Calculated properties

Crystal  Symmetry  System  expt.  Theory  Result
YZn2Ga2  I4/mmm  -  -  WC  DOS near EF (about ±0.2 eV) 0.236 states/eV per atom
L21 GaTiNi2  -  -  formation enthalpy -0.4405 eV/atom (298 K, direct reaction calorimetry)  vdW-DF2  E_f -0.42 eV/atom
La2CaBaO5  Immm  -  -  r²SCAN  lowest Γ-point phonon frequency excluding acoustic modes (imaginary reported as negative) -146.5 1/cm; mean electronic dielectric constant ε∞ 4.176; polarization-averaged long-wavelength refractive index 2.044
stringhamite (CaCuSiO4·H2O)  -  -  refractive index 1.717 (stringhamite, at 589 nm, middle principal value)  r2SCAN shifted to the HSE06 gap  refractive index n at 25° from [100] (λ = 589 nm) 1.70; b-axis refractive index at 589 nm 1.72; index of refraction at 589 nm for light polarized 38° from the c-axis 1.73
UCrSe4  P2/m  -  -  r2SCAN+rVV10  unsigned on-site spin magnetic moment (Cr, w/ SOC) 2.89 μB; unsigned on-site spin magnetic moment (U, w/ SOC) 1.32 μB; unsigned on-site spin magnetic moment (Se, w/ SOC) 0.12 μB
SnIn2S  I-42d  -  -  HSE06 + spin-orbit coupling  S_undoped(300 K) with DOS scattering -321 μV K⁻¹; S_undoped(600 K) with DOS scattering -131 μV K⁻¹; S_undoped(900 K) with DOS scattering -82 μV K⁻¹
VLuO4  Cmcm  -  -  r²SCAN  E(VB) − E(VB−1) 0.00 eV
Mg2GeSiAs4  I-4  -  -  r2SCAN+rVV10  magnetic moment 0.00 Bohr magnetons per atom
RuTiMgS4  Imma  -  -  r²SCAN  magnetic moment 0.01 Bohr magnetons per atom
HgGeMoBr6  P-1  -  -  r2SCAN+rVV10  largest local moment 1.92 μB; saturation magnetisation μ_0M_s 0.00 T; magnetic energy difference ΔE = E_other − EFM (lowest-energy other order) -128 meV per magnetic atom
C8HN4O2Rb (100)  P21/c  a half-occupied layer of OH termination above a half-occupied layer of RbCN2, a half-occupied layer of CN, a half-occupied layer of C, a half-occupied layer of CO, a half-occupied layer of CN, a half-occupied layer of C, a half-occupied layer of C, a half-occupied layer of CN, a half-occupied layer of CO, a half-occupied layer of C, a half-occupied layer of CN, a half-occupied layer of RbCN2, a half-occupied layer of OH and OH, from the bulk band edges  -  HSE06  surface ionization potential (IP) 5.86 eV
MnLiNaSe3  P21/m  -  -  r²SCAN  E_f -0.96 eV/atom